DFT results

MACE-MPA-0 (machine-learned potential) run on RhMgAgH₆ (F-43m, no. 216) finished: longitudinal speed of sound in a polycrystal = 4.267 km/s, transverse speed of sound in a polycrystal = 1.844 km/s, elastic Debye temperature = 302.6 K
rVV10 run on P (P2/m), +1% uniaxial strain along [010] finished: lowest optical phonon at the zone centre (negative if imaginary) = 144.2 cm⁻¹
GGA-PBEsol run on wurtz-kesterite copper zinc silicon sulfide, (001)-plane biaxial strain: -1.5% finished: volume = 17 Å³ per atom [observed: unstrained Cu2ZnSiS4 (Pmn21): volume 18.26 Å³/atom (296 K, diffraction)]
r²SCAN run on Sc2Pt3Al (R-3m) finished: field gradient Vzz (Sc) = 0.01 ×10²¹ V/m², field gradient Vzz (Al) = -1.71 ×10²¹ V/m², field gradient's asymmetry (Al) = 0.00, quadrupole coupling size (Al) = 6.08 MHz, highest NQR line (Al) = 1.82 MHz
HSE run on Nb₃AsS₃ (P6₃/m, no. 176) finished: calculated band gap = 0.0 eV
r²SCAN+rVV10 run on Ag₂Ca₅N₂ (C2/m, no. 12) finished: plasma frequency = 2.00 eV, rms Fermi velocity = 3.87 ×10⁵ m/s, resistivity times mean free path = 52.4 ×10⁻¹⁶ Ω m², lowest plasma frequency = 1.65 eV, highest plasma frequency = 2.39 eV, resistivity times mean free path along best axis = 43.1 ×10⁻¹⁶ Ω m²
r²SCAN run on Al₃Pt₂ (P-3m1, no. 164) (remark: without LO-TO splitting) finished: top optical phonon = 361 cm⁻¹
r²SCAN with HSE06 band edges run on Bi₆HfO₁₆P₂ (C2, no. 5), Bi antisite on the Hf site finished: zero phonon line (hole capture at charge -3) = 3.89 eV, relaxation energy (hole capture at charge -3) = 0.83 eV, mean phonon energy (hole capture at charge -3) = 44 meV, classical barrier to nonradiative capture (hole capture at charge -3) = 2.79 eV, emission peak if radiative (hole capture at charge -3) = 3.05 eV, emission width at 300 K (hole capture at charge -3) = 0.54 eV
r²SCAN+rVV10 run on Bi₂Th (001) surface (P4/nmm, no. 129), top layer Bi, then Th finished: work function = 4.7 eV
r²SCAN run on SnGaNi (F-43m, no. 216) finished: nearest neighbours (Ni–Ga) = 2.56 Å, nearest neighbours (Ni–Sn) = 2.56 Å
r²SCAN run on SnScSr (P4/nmm, no. 129) finished: energy of formation = -0.7 eV per atom
r²SCAN run on PdNa₂TeO₆ (P-31c, no. 163) finished: energy above hull = 0.0 meV/atom, cohesive energy = 3.85 eV/atom, density = 5.05 g/cm³, formation energy with spin-orbit coupling = -1.284 eV/atom
r²SCAN run on MnCu3 (I4/mmm) finished: bulk modulus = 135 GPa
r²SCAN run on OsLiO₄ (P2/c, no. 13), Os-189 Mossbauer data finished: isomer shift against a source of ¹⁸⁹Ir (Os) = -1.85 mm/s
r²SCAN+rVV10 with dielectric-dependent hybrid r²SCAN band edges run on tetragonal InGaAs₂(001) [zincblende (100)]/chalcopyrite CuAlTe₂(001) junction, coincidence cell 4 (remark: not checked against measurements) finished: valence offset (film less substrate) = -0.24 eV, conduction offset (film less substrate) = -1.89 eV
RS-DDH run on C₂₈H₂₂O₂S₄ (P2₁/c, no. 14) finished: calculated smallest direct gap = 2.198 eV